DFT results

Formula & Space group & System & measured & Theory & Remark & Result \\
\hline
monoclinic La$_{4}$SbAs$_{2}$P & P2/m & - & - & r2SCAN+rVV10 & - & mean Bader charge on lanthanum atoms 1.66 e; mean Bader charge on antimony atoms -1.55 e; mean Bader charge on arsenic atoms -1.68 e; mean Bader charge on phosphorus atoms -1.74 e \\
ZrHfO$_{4}$ & Pc & Al$_\text{Hf}$–Ta$_\text{Hf}$ complex, an ordered alloy & - & PBE0 & - & binding energy (> 0 is attractive) for Al$_\text{Hf}$[0] + Ta$_\text{Hf}$[+1] ⇌ (Al$_\text{Hf}$–Ta$_\text{Hf}$)[+1] 0.25 eV; binding energy (> 0 is attractive) for Al$_\text{Hf}$[-1] + Ta$_\text{Hf}$[+1] ⇌ (Al$_\text{Hf}$–Ta$_\text{Hf}$)[0] 0.39 eV; binding energy (> 0 is attractive) for Al$_\text{Hf}$[-1] + Ta$_\text{Hf}$[0] ⇌ (Al$_\text{Hf}$–Ta$_\text{Hf}$)[-1] 0.09 eV; binding energy (> 0 is attractive) for Al$_\text{Hf}$[-1] + Ta$_\text{Hf}$[-1] ⇌ (Al$_\text{Hf}$–Ta$_\text{Hf}$)[-2] -0.03 eV \\
Ca2MgO3 & P-3m1 & - & - & r²SCAN & - & frequency of the most intense IR-active phonon 297 cm⁻¹; intensity of the strongest IR band 2087 km/mol; combined IR intensity of all vibrational modes 4092 km/mol; highest LO frequency of the IR-active modes 613 cm⁻¹ \\
trigonal Mo$_{3}$W$_{2}$Nb$_{4}$ & P$\bar{3}$m1 & - & - & r²SCAN & - & Wulff-averaged surface energy 2.99 J/m^2; E$_{form}$ (5 nm NP) 0.272 eV/atom \\
orthorhombic ZnBa$_{2}$S$_{3}$ & Pnma & - & band gap 3.18 eV (powder, optical absorption spectrum) & G0W0 with spin-orbit coupling & - & computed bandgap energy 3.60 eV \\
orthorhombic Bi$_{2}$OSe$_{2}$ & Cmc2$_{1}$ & - & - & r²SCAN & - & cell volume per atom 25.1 Å³/atom \\
monoclinic MnAgSe$_{2}$ & Pm & - & - & r²SCAN & - & Mn–Se nearest-neighbor distance 2.48 Å; Ag–Se nearest-neighbor distance 2.63 Å \\
trigonal Rb$_{3}$NdB$_{2}$O$_{6}$ & P$\bar{3}$m1 & - & - & r2SCAN shifted to the HSE06 gap & - & refractive index extrapolated to infinite wavelength 1.65; optical permittivity ε$_{opt}$ 2.73; refractive index at 589 nm 1.67; zero-frequency electronic birefringence Δn(0) 0.042; optical anisotropy Δn (589 nm) 0.045; Abbe number V$_{d}$ 53 \\
orthorhombic Ni$_{2}$Ge(001) slab & Pnma & top layer Ni, then Ge & - & r²SCAN & - & outward shift δz of outer Ni atoms with respect to mid-slab -0.19 Å \\
hexagonal BeO(10$\bar{1}$0)/trigonal SrGeTeO$_{6}$(11$\bar{2}$0) heterointerface & - & - & - & r2SCAN+rVV10 with HSE06 band edges & - & VBO (BeO − SrGeTeO$_{6}$) 1.17 eV; CBO (BeO − SrGeTeO$_{6}$) 5.52 eV \\
ScTiSb & P4/nmm & - & - & r²SCAN & - & largest local moment 0.67 μB; magnetization 0.00 T; magnitude of the spin polarization at the Fermi level 0.00 %; energy of the lowest non-ferromagnetic order relative to the ferromagnetic state -17 meV per magnetic atom \\
MnGa & P213 & at 5 GPa & - & MACE-MPA-0 (machine-learned potential) & - & lowest zone-center optical phonon frequency (negative if imaginary) 72.53 cm⁻¹ \\
Rb2CaBe2S4 & C2/m & - & - & r²SCAN & - & energy above hull (E$_{hull}$) 43 meV/atom; atomization energy per atom 4.08 eV/atom; mass per unit volume 2.89 g/cm3 \\
monoclinic C$_{4}$H$_{2}$N$_{10}$O$_{7}$ & Pc & at 6 GPa & - & HSE06+D3(BJ) & - & computed min. direct gap 3.426 eV; orientationally averaged effective hole mass (harmonic average) 2.645 m_0 \\
Ti2Co2Pt & P4/mbm & - & - & r²SCAN & - & EFG tensor eigenvalue V$_{zz}$ for Ti 2.27 ×10²¹ V/m²; EFG asymmetry (Ti) 0.07; magnitude of C$_{Q}$(Ti) 13.6 MHz; Ti NQR frequency ν$_{NQR}$ (highest line) 2.91 MHz; EFG tensor eigenvalue V$_{zz}$ for Co 2.12 ×10²¹ V/m²; EFG asymmetry (Co) 0.02 \\
CuMn2(PO4)2 & P-1 & - & - & r2SCAN+U shifted to the HSE06 gap & - & direct absorption edge (α = 1 μm⁻¹) 2.79 eV; computed offset of the absorption onset above the band gap 0.05 eV; direct absorption edge (α = 10 μm⁻¹) 2.91 eV; optical absorption coefficient for vertical transitions at a wavelength of 589 nm 0.00 per μm; maximum theoretical PV efficiency for a 0.5-micrometer-thick absorber (direct absorption only) 6.9 % \\
tetragonal Zn$_{2}$NiCo & P4/mmm & - & - & r²SCAN & - & reflectivity at 450 nm 45 %; reflectivity at 550 nm 54 %; reflectivity at 633 nm 57 %; reflectivity at 650 nm 56 % \\
orthorhombic CuIr$_{2}$Y$_{3}$ & Pnma & - & - & r²SCAN & - & Fermi-level DOS including spin-orbit effects 0.47 per eV per atom; atomization energy per atom with SOC 5.50 eV/atom \\
film of cubic Pd$_{3}$Sn(110) on TiO$_{2}$(112) [I4$_{1}$/amd] & - & - & - & r2SCAN+rVV10 & this method failed a lab check: work of separation & interface separation energy 0.93 J/m^2 \\
Fd-3m Bi2Sn2O7(110) on F-43m ZnS(110) & - & - & - & r2SCAN+rVV10 & - & interface separation energy 0.68 J/m^2; minimum distance across the interface d$_{min}$ 1.98 Å; interfacial dipole energy -0.44 eV \\
orthorhombic BaKAsO$_{4}$(100) slab & Pnma & top layer Ba (out of BaO), then O (out of BaO), K, O, 2 O, As, As, 2 O, O, K, BaO, BaO and K, from the bulk band edges & - & r²SCAN & - & E$_{vac}$ − E$_{VBM}$ 4.72 eV \\
tetragonal Ni$_{2}$RuY$_{3}$ & P4/mmm & - & - & HSE06 & - & bulk elastic modulus 95 GPa \\
orthorhombic Al$_{4}$PtBa & Pmma & - & - & r²SCAN & - & Fermi-level DOS including spin-orbit effects 0.22 per eV per atom \\
orthorhombic La$_{3}$Ca$_{3}$Si$_{4}$ & Amm2 & - & - & r²SCAN & - & plasma frequency 1.62 eV; Fermi velocity v$_{F}$ (rms) 2.50 ×10⁵ m/s; ρ$_{0}$ × λ 49.7 ×10⁻¹⁶ Ω m²; lowest Drude plasma frequency 1.09 eV; Drude plasma energy (maximum over directions) 1.96 eV; ρλ along the most favorable axis 36.7 ×10⁻¹⁶ Ω m² \\
CaCu5 & R32 & - & - & r²SCAN & - & hyperbolic bandwidth 0.00 eV; mean imaginary part of the interband dielectric function from 800 to 2500 nm 44 \\
cubic ScMnSr$_{2}$O$_{6}$ & Fm$\bar{3}$m & - & - & r2SCAN+U & - & Mn local moment 2.49 μB; O local moment 0.18 μB \\
hexagonal Kr & P6$_{3}$/mmc & - & Kr (solid, Fm-3m): electron mass 0.5 m_e (from Wannier series of methyl iodide impurity, impurity absorption spectra) & r2SCAN+D3(BJ) & - & effective mass of electrons 0.47 m_0 \\
Ga4As3P & P-43m & interstitial As, in the growth that favours it most & - & r2SCAN with HSE06 band edges & - & formation energy E$_{f}$ of the defect with charge +3 for a Fermi level at the top of the valence band 3.32 eV; formation energy E$_{f}$ of the defect with charge +2 for a Fermi level at the top of the valence band 3.34 eV; formation energy E$_{f}$ of the defect with charge +1 for a Fermi level at the top of the valence band 3.06 eV; formation energy E$_{f}$ of the defect with charge 0 for a Fermi level at the top of the valence band 3.76 eV \\
tetragonal Ga$_{3}$CuBa & I4mm & - & - & PET-OMat-S (machine-learned potential) & - & bulk elastic modulus 50 GPa \\
GdZn3N3 & P63/mmc & - & - & r²SCAN & - & EFG tensor eigenvalue V$_{zz}$ for Gd 0.118 ×10²¹ V/m²; EFG asymmetry (Gd) 0.11; magnitude of C$_{Q}$(Gd) 3.61 MHz; Gd NQR frequency ν$_{NQR}$ (highest line) 1.81 MHz \\
SnI$_{2}$O$_{6}$F$_{2}$ & - & Cl$_\text{O}$ defect (site 1 of 3) in a sheet, 1 in 18 & - & PBEsol & - & computed energy of the lowest unoccupied state relative to the highest occupied state 0.542 eV \\
α-quartz SiO$_{2}$ & - & As$_\text{Si}$–C$_\text{Si}$ complex & - & HSE06 & the host may rearrange around As_Si–C_Si(-1) & binding energy (> 0 is attractive) for As$_\text{Si}$[-1] + C$_\text{Si}$[0] ⇌ (As$_\text{Si}$–C$_\text{Si}$)[-1] 1.47 eV \\